Within r²SCAN+rVV10, Si$_2$CN$_4$(100) (Aea2) on a GaSb(110) (F$\bar{4}$3m) substrate is found to have a work of separation of 0.766 J/m², a shortest distance across of 1.95 Å and an interface dipole of 0.965 eV.
Within DD-RSH-CAM, $\mathrm{K_{Ba}}$ in Ruddlesden–Popper Ba$_3$Sn$_2$O$_7$ (crystallographic site 4e, x/a = 0, y/b = 0, z/c = 0.19) (remark: further charges may be stable) is found to have a transition level above valence band (0/-1) of 1.72 eV and a transition level below conduction band (0/-1) of 3.11 eV.
Within PET-MAD-S 1.6 (machine-learned potential), V$_6$PtAl in Pm$\bar{3}$ is found to have a lowest optical phonon at the zone centre (negative if imaginary) of 125.9 cm⁻¹.
Pd$_7$Se in Fm$\bar{3}$m was studied in HSE06, where its computed band gap equals 0.00 eV.
Within r2SCAN, skutterudite BaRu$_4$Sb$_{12}$ is found to have a formation energy of -0.39 eV/atom.
Within HSE06, interstitial H in Ge2ON2 in Cmc21 is found to have a transition level above valence band (+1/-1) of 3.83 eV and a transition level below conduction band (+1/-1) of 0.60 eV.
Within r2SCAN, Zr$_4$AuC$_2$ in Cmcm is found to have a field gradient Vzz (C) of -0.22 ×10²¹ V/m² and a field gradient's asymmetry (C) of 0.23.
Within r²SCAN shifted to the HSE06 gap, NiIn2S4 in Imma is found to have a computed onset above band gap of 0.24 eV, an onset of direct absorption at 10 per μm of 2.52 eV, a direct absorption at 589 nm of 0.38 per μm and an efficiency of an ideal solar cell 0.5 μm thick by direct absorption of 17.3 %.
Mn$_8$N in I4/mmm was studied in r2SCAN, where its volume equals 13.6 Å³/atom.
ordered Sr$_{0.5}$Ca$_{1.5}$Au in Pmc2$_1$ was studied in r2SCAN, where its colour CIELAB (L*) equals 87, its colour CIELAB (a*) equals -1, its colour CIELAB (b*) equals 3 and its colour CIELAB (C*) equals 4.
Within r2SCAN, Zr$_2$O in P4$_2$/mnm is found to have a reflectance (450 nm) of 49 %, a reflectance (550 nm) of 47 %, a reflectance (633 nm) of 48 % and a reflectance (650 nm) of 48 %.
Within r²SCANh, Y17Ir6AsO36 in P1 is found to have a computed band gap with spin-orbit coupling of 3.00 eV, a density of 6.89 g/cm³ and an energy above competing phases of 99 meV/atom.
Holes in rhombohedral LaGaO3 in R-3c was studied in r²SCAN+SOC, where its Seebeck coefficient at 600 K (doping 1e+18 per cm³) equals 826 μV/K, its Seebeck coefficient at 600 K (doping 1e+19 per cm³) equals 628 μV/K, its Seebeck coefficient at 600 K (doping 1e+20 per cm³) equals 429 μV/K and its Seebeck coefficient at 600 K (doping 1e+21 per cm³) equals 234 μV/K.
orthorhombic BaCaMgSb2 in Cmc21, orthorhombic was studied in r²SCAN+SOC (remark: The undoped crystal's own electrons and holes change the coefficient by 10 μV/K or more up to 10¹⁸ per cm³ at 600 K and up to 10¹⁹ at 900 K, and the second set's often at heavier doping and lower temperature too. Those values hang on the gap, and on giving electrons and holes the same relaxation time. r2SCAN usually makes a gap too narrow. HSE06 gives these bands a gap of 0.63 eV), where its undoped conductivity over relaxation time (a, 300 K) equals 9.6e-05 ×10¹⁸ per Ω m s, its undoped conductivity over relaxation time (a, 600 K) equals 0.034 ×10¹⁸ per Ω m s, its undoped conductivity over relaxation time (a, 900 K) equals 0.32 ×10¹⁸ per Ω m s, its undoped conductivity over relaxation time (b, 300 K) equals 3.2e-05 ×10¹⁸ per Ω m s, its undoped conductivity over relaxation time (b, 600 K) equals 0.011 ×10¹⁸ per Ω m s and its undoped conductivity over relaxation time (b, 900 K) equals 0.093 ×10¹⁸ per Ω m s.
C12H10Cl2N2 in P-1 was studied in r²SCAN+rVV10, where its nearest neighbours (C–H) equals 1.08 Å, its nearest neighbours (C–N) equals 1.31 Å, its nearest neighbours (C–C) equals 1.37 Å and its nearest neighbours (C–Cl) equals 1.73 Å.
$\mathrm{V_{S}}$ in monoclinic NaSbS$_2$ in C2/c (growth conditions giving the lowest defect formation energy) was studied in r²SCAN with HSE06 band edges, where its formation energy with Fermi level at valence band top (charge +2) equals 0.20 eV, its formation energy with Fermi level at valence band top (charge +1) equals 0.54 eV and its formation energy with Fermi level at valence band top (charge 0) equals 0.83 eV.
Within r²SCAN+U, InSnMoO$_6$ in P4$_2$nm (calculated at 300 K) is found to have a frequency below which heat is carried (50%) of 75 cm-1 and a frequency below which heat is carried (90%) of 190 cm-1.
Within phonons alone in r²SCAN, at 300 K, Heusler ScPd$_2$In in Fm$\bar{3}$m is found to have a mean free path of electrons at 300 K in r2SCAN, with any correction for spin-orbit coupling of 6.6 nm and a phonon-limited resistivity at 300 K of 16.74 μΩ cm.
MoSnSSe$_3$ in P3m1 (at 1.5 GPa) was studied in r²SCAN+rVV10, where its lowest optical phonon at the zone centre (negative if imaginary) equals 32.13 cm⁻¹.
Within r2SCAN, Sr$_2$LaSbO$_6$ in P2$_1$/c (calculated at 600 K) is found to have a lattice thermal conductivity of 1.4 W/(m K), an isotopically pure lattice thermal conductivity of 1.4 W/(m K), a lattice thermal conductivity in 100 nm grains of 1.3 W/(m K), a lattice thermal diffusivity of 0.54 mm²/s, an isochoric heat capacity of 2.60 MJ/(m³ K) and a heat capacity weighted anharmonic linewidth percent of frequency of 7.5.
Within HLE17, TiSiC$_2$ in P$\bar{4}$m2 is found to have a mean electron effective mass of 0.60 m_e.
Within r2SCAN, Y6Zn2In in Immm is found to have a reflectance (450 nm) of 45 %, a reflectance (550 nm) of 51 %, a reflectance (633 nm) of 58 % and a reflectance (650 nm) of 60 %.
BaMnBr$_6$ in C2/c was studied in HSE06, where its computed least direct gap equals 0.88 eV.
Within r2SCAN, KMn(SeO$_4$)$_2$ in P$\bar{1}$ is found to have an energy above hull of 33 meV/atom, a cohesive energy of 3.88 eV/atom and a density of 3.56 g/cm³.
Within r2SCAN, HfN$_2$ in Pa$\bar{3}$ is found to have a formation energy of -0.95 eV/atom.
CeCr$_2$Al$_{20}$ in Fd$\bar{3}$m was studied in r2SCAN, where its volume equals 16.1 Å³/atom. Experiment gives CeCr2Al20 (Fd-3m) a volume of 16.54 Å³/atom (298 K, diffraction).
Within r2SCAN, BaMoO3(SeO3) in P21/c is found to have a static dielectric constant of 12.8.
Within r2SCAN, trigonal LaSnSbO6 in P312, trigonal is found to have a largest Pockels coefficient of 0.56 pm/V, a largest n3r of 4.09 pm/V and a largest n3r over the permittivity along the field of 0.29 pm/V.
hexagonal ZrP in P63/mmc was studied in r2SCAN, where its states at the Fermi level per eV per atom of its element (Zr 4d) equals 0.53 and its states at the Fermi level per eV per atom of its element (P 3p) equals 0.051.
Within r2SCAN, Y$_2$Ni$_2$Sn in Immm is found to have a permittivity at 633 nm (ε1) of -0.45 and a permittivity at 633 nm (ε2) of 19.
Within r²SCAN with HSE06 band edges, $\mathrm{V_{O}}$ in SiO$_2$ in I$\bar{4}$2d (growth conditions giving the lowest defect formation energy) (remark: further charges may be stable) is found to have a formation energy with Fermi level at valence band top (charge 0) of 1.04 eV.
La$_3$Te$_4$Br in Pnma was studied in r²SCAN+rVV10, where its electrons per atom (filled shells, La 5d) equals 1.8, its electrons per atom (filled shells, La 4f) equals 0.2, its band centre from the valence band top (filled shells, La 4f) equals -1.66 eV, its electrons per atom (filled shells, Te 5s) equals 1.7, its band centre from the valence band top (filled shells, Te 5s) equals -10.48 eV and its electrons per atom (filled shells, Te 5p) equals 4.5.